First-principles data

formula	space group	system	functional	volume per atom [A^3/atom]	measured
TaPt	Cmcm	-	EAM (force field)	17.0	-
CsCl-type LiPd	Pm-3m	+3% biaxial strain in the (111) plane	PET-MAD-S 1.6 (machine-learned potential)	13.6	unstrained LiPd (Pm-3m): volume = 13.31 Å³/atom (diffraction)